Simulation summary

* trigonal As1 Ga1 In1 Sb1 (P3m1): r2SCAN lowest Γ-point phonon frequency excluding acoustic modes (imaginary reported as negative) 26.65 cm^-1
* Cu2O(SO4) (C2/m): revPBE spin contribution to the Cu magnetic moment 0.53 μB; vs measured: ordered moment = 0.86 μB (monoclinic dolerophanite, for Cu, 1.5 K, neutron powder diffraction)
* Cd4TeSe3 (Pmm2), (010) surface: HSE06, as a correction to r2SCAN+rVV10 surface ionization energy I from DFT-HSE06 5.86 eV, electron affinity χ of the lowest-energy surface calculated with HSE06 4.51 eV
* Pd6AuSb2 (C2/m): r2SCAN L* (CIELAB colour) 78, CIELAB a* (+ red, − green) 1, b* 5, C*_ab 5
* tetragonal Ba1 Ni1 S2 (P4/nmm): r2SCAN absolute value of the nuclear quadrupole coupling constant of nickel 3.65 MHz, Ni NQR frequency ν_NQR (highest line) 2.01 MHz
* YAsO4 (I41/a), on the lattice of ScAsO4: r2SCAN calculated band gap E_g 5.6 eV
* TaMnPd6 (P4/mmm): r2SCAN calculated density 11.99 g cm⁻³, signed distance to the hull of all other phases (positive above) 55 meV/atom, E_coh 4.90 eV/atom, electronic density of states at the Fermi level N(E_F) 0.26 per eV per atom
* magnetite (ferroferric oxide) (Fd-3m), [110], [001] shear strain component = +4.5%: r2SCAN max. atomic spin moment m_s 3.822 μB; vs measured: unstrained Fe3O4 (Fd-3m): ordered moment = 3.82 μB (for Fe, A site, polarized neutron diffraction)